Computed values

formula  space group  functional  remark  result  lab value
Sc₄P₃  R3̄m, No. 166  r²SCAN+rVV10  -  mass density 3.22 g/cc; formation energy with respect to competing phases 78 meV per atom; cohesive energy (E_coh) 5.37 eV atom⁻¹; Fermi-level density of states 0.31 per eV per atom  -
CaCN₂ (calcium cyanamide)  R3̄m, No. 166  PBE0@PBE  -  calculated bandgap energy 5.57 eV  -
PbHfF₆  P6̄, No. 174  r²SCAN+rVV10  -  magnetization M 0.00 μB per atom  -
In₂GaAs₃  P3̄m1, No. 164  WC  doubtful  D(E) averaged from about 0.2 eV below to about 0.2 eV above EF 0.495 states/eV per atom  -
In₂Ta₃S₆  Amm2, No. 38  r²SCAN  -  cell volume per atom 21.3 Å3/atom  -
Hf₄Zr₂N  C2/m, No. 12  r²SCAN  -  formation energy per atom -0.59 eV atom⁻¹  -
LaNi2As2  P4/nmm  r²SCAN  -  calculated bandgap energy 0.00 eV  -
CsCl-type CaPd  Pm-3m  WC  doubtful: the k-mesh, or the interpolation on it, may be too coarse  D(E) averaged from about 0.2 eV below to about 0.2 eV above EF 0.391 states/eV per atom; avg. Fermi velocity vF 6.425 10⁵ m/s  -
B2 VRu  Pm-3m  PBE+SOC  -  cell volume per atom 13.5 Å3/atom  volume = 13.50 Å³/atom (diffraction)
Ce₃TiBi₅  P6₃/mcm, No. 193  a learned potential, Reuss's bound at 300 K, on a structure that the potential relaxed and DFT didn't  -  Reuss bulk modulus at 300 K from a machine-learning interatomic potential 63 GPa  -
ordered Cd₀.₅Zn₀.₅S  P4̄m2, No. 115  PBE+D3(BJ)  -  softest optical mode frequency at q = 0 (negative if unstable) 49.64 cm^-1  -
Li3Ge2Cl7  P-1  r²SCAN+rVV10  -  frequency of the lowest-lying optic mode at the zone centre 51 cm^-1; maximum zone-center phonon frequency with LO-TO splitting 396 cm^-1; mean infrared-active phonon frequency 64 cm^-1  -